Calculated properties

Formula; Space group; System; Theory; Remark; Result; lab value
F4 Pb1 Rb2; #139; -; DFT-HSE06; -; calculated smallest direct band-gap energy Eg,dir 4.68 eV; -
cesium orthovanadate; #44; -; r²SCAN+rVV10; -; magnetic moment 0.0 Bohr magnetons per atom; -
AlCl3; C2/m; -; r²SCAN+D4; -; V/N 22 Å³/atom; volume 22.09 Å³/atom (diffraction)
F8 Fe1 Li1 Mn2; #2; start: r²SCAN; G0W0 from r²SCAN; -; "CBM exchange splitting ΔEex (G₀W₀/r²SCAN) 3.59 eV; energy separation between the spin-up and spin-down valence band maxima in single-shot GW starting from r2SCAN 2.07 eV"; -
Co1 Hf1 Ni1 Si2; #12; Al_Si defect (next to 3 Co, 1 Ni and 1 Si), 1 in 12; DFT-r2SCAN; -; ΔE_sub 1.0 eV; -
N1 P2 V6; #189; -; DFT-r2SCAN; -; formation energy -0.8 eV atom⁻¹; -
ordered AlAs0.75P0.25; #215; -; PET-OMAD-S (machine-learned potential); -; incompressibility 71 GPa; -
Ag2 Ge1 S3; #36; -; DFT-r2SCAN; without LO-TO splitting; maximum zone-center phonon frequency (no LO-TO splitting) 415 cm⁻¹; -
CsYCdTe3; Cmcm; -; DFT-HSE06; -; calculated smallest direct band-gap energy Eg,dir 2.31 eV; -
N2S6O4; P1; -; r²SCAN+D4; -; calculated E_gap 2.0 eV; -
F4 Li11 O9 Ta3; #8; -; r²SCAN+rVV10; -; calculated Kane parameter Ep for the transition across the lowest direct bandgap 0.09 eV; -
antimony telluroiodide; #156; start: r²SCAN; G0W0 from r²SCAN; -; "minimum direct G0W0 band gap (r2SCAN starting point) 1.36 eV; direct QP gap minus fundamental QP gap (G_0W_0 from r2SCAN) 0.02 eV"; -